First-principles data

At the r2SCAN+DMFT at 600 K with a fixed double counting level, tetragonal Al₅Ni₂Hf (space group I4/mmm, No. 139) shows a share of the density of states projected onto magnetic ions at the poorer gap edge in dynamical mean-field theory (0 if there is no gap or a wide band sets it) of 0.00 % and an electronic heat capacity coefficient by DMFT of 5.20 mJ/(mol K²).
According to r2SCAN+DMFT at 600 K with a fixed double counting, Y4Ni3Zn (space group Pmm2) has a share of the density of states projected onto magnetic ions at the poorer gap edge in dynamical mean-field theory (0 if there is no gap or a wide band sets it) of 0.00 % and an electronic heat capacity coefficient by DMFT of 12.72 mJ/(mol K²).
At the r2SCAN+DMFT at 600 K with a fixed double counting level, orthorhombic Al₆Fe (space group Cmcm, No. 63) shows a share of the density of states projected onto magnetic ions at the poorer gap edge in dynamical mean-field theory (0 if there is no gap or a wide band sets it) of 0.00 % and an electronic heat capacity coefficient by DMFT of 5.39 mJ/(mol K²).
At the r2SCAN+DMFT at 600 K with a fixed double counting level, hexagonal Laves phase Be₂Fe (double counting: fixed, bands: r2scan, kelvin: 600) shows a share of the density of states projected onto magnetic ions at the poorer gap edge in dynamical mean-field theory (0 if there is no gap or a wide band sets it) of 0.00 % and an electronic heat capacity coefficient by DMFT of 18.3 mJ/(mol K²). When Be2Fe (P63/mmc) is measured, the Sommerfeld coefficient is 4.32 mJ/(mol K²).
According to r2SCAN+DMFT at 600 K with a fixed double counting, orthorhombic GaNiTm (space group Pnma, No. 62) (remark: 4f levels left out) has a share of the density of states projected onto magnetic ions at the poorer gap edge in dynamical mean-field theory (0 if there is no gap or a wide band sets it) of 0.00 % and an electronic heat capacity coefficient by DMFT of 4.11 mJ/(mol K²).
At the PBEsol+DMFT at 600 K with a fixed double counting level, trigonal VTaC (space group P3m1, No. 156) shows a share of the density of states projected onto magnetic ions at the poorer gap edge in dynamical mean-field theory (0 if there is no gap or a wide band sets it) of 0.00 % and an electronic heat capacity coefficient by DMFT of 2.4 mJ/(mol K²).
At the PBEsol+DMFT at 600 K with a fixed double counting level, tetragonal FeZrSi (space group P4/nmm, No. 129) (double counting: fixed, bands: pbesol, kelvin: 600) shows a share of the density of states projected onto magnetic ions at the poorer gap edge in dynamical mean-field theory (0 if there is no gap or a wide band sets it) of 0.00 % and an electronic heat capacity coefficient by DMFT of 51.6 mJ/(mol K²).
At the r2SCAN+DMFT at 600 K with a fixed double counting level, cubic Ga₂CoMn₃Ti₂ (space group Pn3̄m, No. 224) (double counting: fixed, bands: r2scan, kelvin: 600) shows a share of the density of states projected onto magnetic ions at the poorer gap edge in dynamical mean-field theory (0 if there is no gap or a wide band sets it) of 0.00 % and an electronic heat capacity coefficient by DMFT of 64 mJ/(mol K²).
At the PBEsol+DMFT at 600 K with a fixed double counting level, monoclinic Mo₂Zr₂C₃ (space group C2/m, No. 12) shows a share of the density of states projected onto magnetic ions at the poorer gap edge in dynamical mean-field theory (0 if there is no gap or a wide band sets it) of 0.00 % and an electronic heat capacity coefficient by DMFT of 8.638 mJ/(mol K²).
At the r2SCAN+DMFT at 600 K with a fixed double counting level, tetragonal Mn₆V₃Nb (space group P4/mmm, No. 123) (double counting: fixed, bands: r2scan, kelvin: 600) shows a share of the density of states projected onto magnetic ions at the poorer gap edge in dynamical mean-field theory (0 if there is no gap or a wide band sets it) of 0.00 % and an electronic heat capacity coefficient by DMFT of 37 mJ/(mol K²).
At the PBEsol+DMFT at 600 K with a fixed double counting level, tetragonal FeMn₂B₂ (space group P4/mbm, No. 127) shows a share of the density of states projected onto magnetic ions at the poorer gap edge in dynamical mean-field theory (0 if there is no gap or a wide band sets it) of 0.00 % and an electronic heat capacity coefficient by DMFT of 86.35 mJ/(mol K²).
At the r2SCAN+DMFT at 600 K with a fixed double counting level, tetragonal BeCo₂Ti (space group P4/mmm, No. 123) shows a share of the density of states projected onto magnetic ions at the poorer gap edge in dynamical mean-field theory (0 if there is no gap or a wide band sets it) of 0.00 % and an electronic heat capacity coefficient by DMFT of 4.4 mJ/(mol K²).
According to PBEsol+DMFT at 600 K with a fixed double counting, tetragonal AlVTi₂ (space group P4₂/mmc, No. 131) (double counting: fixed, bands: pbesol, kelvin: 600) has a share of the density of states projected onto magnetic ions at the poorer gap edge in dynamical mean-field theory (0 if there is no gap or a wide band sets it) of 0.00 % and an electronic heat capacity coefficient by DMFT of 26.8 mJ/(mol K²).
According to r2SCAN+DMFT at 600 K with a fixed double counting, tetragonal NiTiMg (space group P4/nmm, No. 129) has a share of the density of states projected onto magnetic ions at the poorer gap edge in dynamical mean-field theory (0 if there is no gap or a wide band sets it) of 0.00 % and an electronic heat capacity coefficient by DMFT of 6.75 mJ/(mol K²).
According to PBEsol+DMFT at 600 K with a fixed double counting, Ti2ZnGa (space group P4/mmm) has a share of the density of states projected onto magnetic ions at the poorer gap edge in dynamical mean-field theory (0 if there is no gap or a wide band sets it) of 0.00 % and an electronic heat capacity coefficient by DMFT of 13.44 mJ/(mol K²).
According to PBEsol+DMFT at 600 K with a fixed double counting, tetragonal TiHf₄C₅ (space group I4/m, No. 87) has a share of the density of states projected onto magnetic ions at the poorer gap edge in dynamical mean-field theory (0 if there is no gap or a wide band sets it) of 0.00 % and an electronic heat capacity coefficient by DMFT of 3.2 mJ/(mol K²).
At the r2SCAN+DMFT at 600 K with a fixed double counting level, orthorhombic NiFe₂B (space group Pnma, No. 62) shows a share of the density of states projected onto magnetic ions at the poorer gap edge in dynamical mean-field theory (0 if there is no gap or a wide band sets it) of 0.00 % and an electronic heat capacity coefficient by DMFT of 42.0 mJ/(mol K²).
At the PBEsol+DMFT at 600 K with a fixed double counting level, rhombohedral Cu₂Ni₁₅Sr₂ (space group R3̄m, No. 166) shows a share of the density of states projected onto magnetic ions at the poorer gap edge in dynamical mean-field theory (0 if there is no gap or a wide band sets it) of 0.00 % and an electronic heat capacity coefficient by DMFT of 167 mJ/(mol K²).
According to PBEsol+DMFT at 600 K with a fixed double counting, VCoIr (space group P21/m) (double counting: fixed, bands: pbesol, kelvin: 600) has a share of the density of states projected onto magnetic ions at the poorer gap edge in dynamical mean-field theory (0 if there is no gap or a wide band sets it) of 0.00 % and an electronic heat capacity coefficient by DMFT of 15.12 mJ/(mol K²).
At the r2SCAN+DMFT at 600 K with a fixed double counting level, orthorhombic In₂Ti₄C (space group Pnnm, No. 58) (double counting: fixed, bands: r2scan, kelvin: 600) shows a share of the density of states projected onto magnetic ions at the poorer gap edge in dynamical mean-field theory (0 if there is no gap or a wide band sets it) of 0.00 % and an electronic heat capacity coefficient by DMFT of 20.44 mJ/(mol K²).
According to PBEsol+DMFT at 600 K with a fixed double counting, antiperovskite InTi₃N has a share of the density of states projected onto magnetic ions at the poorer gap edge in dynamical mean-field theory (0 if there is no gap or a wide band sets it) of 0.00 % and an electronic heat capacity coefficient by DMFT of 14.75 mJ/(mol K²).
According to r2SCAN+DMFT at 600 K with a fixed double counting, Hf3Ir2In3 (space group P-62m) has a share of the density of states projected onto magnetic ions at the poorer gap edge in dynamical mean-field theory (0 if there is no gap or a wide band sets it) of 0.00 % and an electronic heat capacity coefficient by DMFT of 6.4 mJ/(mol K²).
According to PBEsol+DMFT at 600 K with a fixed double counting, La2Ni2In (space group Pbam) has a share of the density of states projected onto magnetic ions at the poorer gap edge in dynamical mean-field theory (0 if there is no gap or a wide band sets it) of 0.00 % and an electronic heat capacity coefficient by DMFT of 8.5 mJ/(mol K²). When La2Ni2In (P4/mbm) is measured, the Sommerfeld coefficient is 13 mJ/(mol K²) (from 1 to 4 K, from the heat capacity, on single crystals).
According to PBEsol+DMFT at 600 K with a fixed double counting, orthorhombic PtNi (space group Pmma, No. 51) (double counting: fixed, bands: pbesol, kelvin: 600) has a share of the density of states projected onto magnetic ions at the poorer gap edge in dynamical mean-field theory (0 if there is no gap or a wide band sets it) of 0.00 % and an electronic heat capacity coefficient by DMFT of 16.6 mJ/(mol K²). As measured, Pt0.5Ni0.5 (alloy, disordered fcc, Fm-3m) has a Sommerfeld coefficient of 12.81 mJ/(mol K²) (polycrystal, disordered, low-temperature specific heat).
According to r2SCAN+DMFT at 600 K with a fixed double counting, orthorhombic PtTiSi (space group Pnma, No. 62) has a share of the density of states projected onto magnetic ions at the poorer gap edge in dynamical mean-field theory (0 if there is no gap or a wide band sets it) of 0.00 % and an electronic heat capacity coefficient by DMFT of 1.11 mJ/(mol K²).
At the PBEsol+DMFT at 600 K with a fixed double counting level, tetragonal Mn₃Ta₅ (space group P4/mmm, No. 123) shows a share of the density of states projected onto magnetic ions at the poorer gap edge in dynamical mean-field theory (0 if there is no gap or a wide band sets it) of 0.00 % and an electronic heat capacity coefficient by DMFT of 7.76 mJ/(mol K²).
According to r2SCAN+DMFT at 600 K with a fixed double counting, rhombohedral Mn₃TiHfSiH₃ (space group R3m, No. 160) (double counting: fixed, bands: r2scan, kelvin: 600) has a share of the density of states projected onto magnetic ions at the poorer gap edge in dynamical mean-field theory (0 if there is no gap or a wide band sets it) of 0.00 % and an electronic heat capacity coefficient by DMFT of 51.3 mJ/(mol K²).
According to r2SCAN+DMFT at 600 K with a fixed double counting, orthorhombic CoNi₂Se₆ (space group Pbca, No. 61) (double counting: fixed, bands: r2scan, kelvin: 600) has a share of the density of states projected onto magnetic ions at the poorer gap edge in dynamical mean-field theory (0 if there is no gap or a wide band sets it) of 0.00 % and an electronic heat capacity coefficient by DMFT of 32.4 mJ/(mol K²).
At the r2SCAN+DMFT at 600 K with a fixed double counting level, rhombohedral Zn₅Fe₇Ti₆ (space group R3̄m, No. 166) (double counting: fixed, bands: r2scan, kelvin: 600) shows a share of the density of states projected onto magnetic ions at the poorer gap edge in dynamical mean-field theory (0 if there is no gap or a wide band sets it) of 0.00 % and an electronic heat capacity coefficient by DMFT of 128 mJ/(mol K²).
According to PBEsol+DMFT at 600 K with a fixed double counting, orthorhombic Nb₃SiC (space group Cmcm, No. 63) has a share of the density of states projected onto magnetic ions at the poorer gap edge in dynamical mean-field theory (0 if there is no gap or a wide band sets it) of 0.00 % and an electronic heat capacity coefficient by DMFT of 6.95 mJ/(mol K²).
According to r2SCAN+DMFT at 600 K with a fixed double counting, cubic CdCoTb₄ (space group F4̄3m, No. 216) (remark: 4f levels left out) has a share of the density of states projected onto magnetic ions at the poorer gap edge in dynamical mean-field theory (0 if there is no gap or a wide band sets it) of 0.00 % and an electronic heat capacity coefficient by DMFT of 9.6 mJ/(mol K²).
At the PBEsol+DMFT at 600 K with a fixed double counting level, hexagonal GaNb₄C₂ (space group P6₃/mmc, No. 194) (double counting: fixed, bands: pbesol, kelvin: 600) shows a share of the density of states projected onto magnetic ions at the poorer gap edge in dynamical mean-field theory (0 if there is no gap or a wide band sets it) of 0.00 % and an electronic heat capacity coefficient by DMFT of 5.971 mJ/(mol K²).